Calculated properties

GGA-PBEsol predicts that BaZrO3 (barium zirconate) (#140) (remark: without LO-TO splitting) has an ω_max(Γ) of 788 1/cm. Measurements on BaZrO3 (cubic perovskite, Pm-3m) find a highest zone-centre phonon of 516 cm⁻¹ (single crystal, infrared reflectivity with Kramers-Kronig analysis).
GGA-PBEsol predicts that Mn5Ge (#164) has a lowest zone-center optical phonon frequency (negative if imaginary) of 112.4 1/cm.
r²SCAN gives CoY6As2 (#44) an electron occupation of the 4d subshell per yttrium atom of 2.1, an occupied Y 4d band center relative to the Fermi level of -1.78 eV, an electron occupation of the 3d subshell per cobalt atom of 7.8, an occupied Co 3d band center relative to the Fermi level of -1.83 eV, an electron occupation of the 4s subshell per arsenic atom of 1.5 and an occupied As 4s band center relative to the Fermi level of -11.24 eV.
r²SCAN-L gives a neutral Nb vacancy (14-fold site) in PdNb8 (#139) (27-atom host supercell, Pd-rich regime) (remark: doubtful: it includes the strain energy of another functional's geometry) a formation energy of 2.9 eV.
r²SCAN+rVV10 predicts that TaAg2CsS4 (#40) has a calculated Eg (direct) of 2.50 eV and a calculated Eg (with SOC) of 2.40 eV.
r²SCAN+SOC predicts that p-type conduction in SnAgTm (#186) (remark: The undoped crystal's own electrons and holes change the coefficient by 10 μV/K or more up to 10²⁰ per cm³ at 300 K, up to 10²¹ at 600 K and up to 10²¹ at 900 K, and the second set's often at heavier doping and lower temperature too. Those values, of which some even have their sign reversed, hang on the overlap, and on giving electrons and holes the same relaxation time. r2SCAN can close a real gap. In the DFT code and without spin-orbit coupling, HSE06 gives these bands no gap) has a Seebeck coefficient (1e+18 cm⁻³ doping, 600 K) of -25 uV/K, a Seebeck coefficient (1e+19 cm⁻³ doping, 600 K) of -25 uV/K, a Seebeck coefficient (1e+20 cm⁻³ doping, 600 K) of -25 uV/K and a Seebeck coefficient (1e+21 cm⁻³ doping, 600 K) of 8 uV/K.
r²SCAN predicts that CrGaO3 (#155) has a maximum local magnetic moment of 2.39 μB, a magnetization of 0.00 T and an energy advantage of parallel spin alignment over the best alternative arrangement of -26 meV per magnetic atom.
r²SCAN predicts that a neutral Cu vacancy in Cu4TiS4 (I-42m) (site 4e at 0 0 0.26, Cu-rich) has a formation energy before relaxation of 0.80 eV.